- RbBr(100)/WSe₂(0001) stack: r²SCAN+rVV10 separation work 0.230 J m-2, closest atomic contact across the interface 3.63 Å, interface dipole Δ -0.166 eV
- RhSnIrO6 (P42nm): r²SCAN unscreened plasma frequency 0.66 eV, rms electron group velocity at E_F 1.16 ×10⁵ m/s, ρλ 136 ×10⁻¹⁶ Ω m², smallest principal plasma frequency 0.30 eV, max. plasma freq. 0.78 eV, product of bulk resistivity and mean free path (ρ_0λ) along the optimal axis 97.8 ×10⁻¹⁶ Ω m²
- TlPa(BO3)2 (C2/c): r²SCAN splitting of the top two valence bands 0.03 eV
- KGdMgSe₃ (Cmcm), 155Gd Mössbauer resonance: r²SCAN+rVV10 δ(Gd) relative to the SmPd₃ source 0.51 mm/s, electric quadrupole interaction parameter eQV_zz for gadolinium 4.43 mm/s, electric field gradient V_zz at Gd 10.1 ×10²¹ V/m², Gd quadrupolar asymmetry parameter η_Q 0.36
- SiSe₂ (I4̄2d), B_Si defect: r²SCAN+rVV10 with HSE06 band edges (remark: further charges may be stable) emission linewidth at 300 K for electron capture by the 0 charge state 0.41 eV
- Rb₂Li₂HfO₄ (C2/m): r²SCAN d_NN(Li–O) 1.89 Å, d_NN(Hf–O) 2.09 Å, d_NN(Rb–O) 2.92 Å
- 3C-AlN: r²SCAN formation energy -1.61 eV atom⁻¹ [expt.: AlN (hexagonal, P63mc): formation enthalpy = -318 kJ/mol (298.15 K)]
- wurtzite GaN, Sc_Ga-Nᵢ complex: HSE pairing energy (p-type limit, E_F = E_v, > 0 is attractive) 0.32 eV, pairing energy (E_F = E_v + E_g/2, > 0 is attractive) 0.37 eV, pairing energy (n-type limit, E_F = E_c, > 0 is attractive) 0.97 eV, pairing energy (neutral pair from neutral constituents, > 0 is attractive) 0.77 eV
- Ti₂FeNiSb₂ (R3m): r²SCAN atomic volume 17.0 Å^3/atom
- Al4Sb3As (P-43m), at 600 K: r²SCAN+rVV10 force from third-order IFCs as % of that from second-order IFCs at classical thermal displacements 23, four-phonon percentage of the total scattering rate of heat-carrying phonons 28, percentage of κ_lat carried by phonon coherences 1
- V₂MoPt (P4/mmm): r²SCAN density of states at the Fermi level 0.89 per eV per atom
- bcc Ba, -1.5% biaxial strain in the (001) plane: HSEsol atomic volume 62.1 Å^3/atom [expt.: unstrained Ba (Im-3m): volume = 62.50 Å³/atom (5 K, diffraction)]
- Nb₂FeSi₂ (Immm): r²SCAN (remark: metallic, and in good metals electrons carry most of the heat) bulk-to-shear modulus ratio 1.78, longitudinal sound velocity 7.12 km s⁻¹, shear wave velocity 4.04 km s⁻¹, Debye velocity 4.49 km s⁻¹, Θ_D 550 K, minimum lattice thermal conductivity 1.4 W m⁻¹ K⁻¹
- spinel AgIn₅S₈, V_In defect, site 4c at 0.25 0.25 0.25: HSE (remark: further charges may be stable) (+1/−3) charge transition level above the VBM 0.70 eV, (+1/−3) charge transition level below the CBM 0.25 eV
- Al6TeO12 (R-3): HSE atomic volume 8.8 Å^3/atom
- BaSrMgAsP (Cmc21), (010) surface, ending in Ba over P, from the bulk band edges: r²SCAN+rVV10 CBM depth below vacuum 1.49 eV
- Sb2TeSe2 (R3m), interstitial Sb, in the growth that favours it most: r²SCAN+rVV10 with HSE06 band edges (remark: further charges may be stable) E_f(q = +3, E_F = E_VBM) 0.48 eV, E_f(q = +2, E_F = E_VBM) 1.07 eV, E_f(q = +1, E_F = E_VBM) 1.45 eV
- Ta₂Co₆B (Fm3̄m), no spin: GGA-PBEsol unit-cell parameter a 7.344 Å, density 12.18 g/cm3, ⟨d_NN⟩ 2.066 Å
- KSrPO₄ (Pnma): r²SCAN stiffness matrix element C11 130 GPa, stiffness matrix element C12 39.5 GPa, stiffness matrix element C13 38.6 GPa, stiffness matrix element C22 123 GPa, stiffness matrix element C23 43.9 GPa, stiffness matrix element C33 129 GPa
- HfTi2Sb (Cmcm): r²SCAN bandgap calculated with spin–orbit coupling (SOC) 0.00 eV
- Sr₂MgRh (R3m): r²SCAN+rVV10 average Bader charge of Sr 0.99 e, average Bader charge of Mg 1.07 e, average Bader charge of Rh -3.04 e
- BaGeO₃ (P2₁2₁2₁), F_O defect, site 4a at 0.24 0.1 0.59: HSE (+1/−1) charge transition level above the VBM 3.76 eV, (+1/−1) charge transition level below the CBM 1.73 eV
- Sr₂MgTcO₆ (Fm3̄m): r²SCAN saturation magnetization 0.096 T, P(E_F) 100 %
- K₂Cu₂ThTe₄ (C2/m): r²SCAN+rVV10 shifted to the HSE06 gap long-wavelength refractive index 2.73, high-frequency dielectric constant ε_∞ 7.46, RI at 589 nm 3.21, long-wavelength birefringence 0.230, birefringence at a wavelength of 589 nm 0.561, optical absorption edge at 1 μm⁻¹ (direct transitions only) 1.60 eV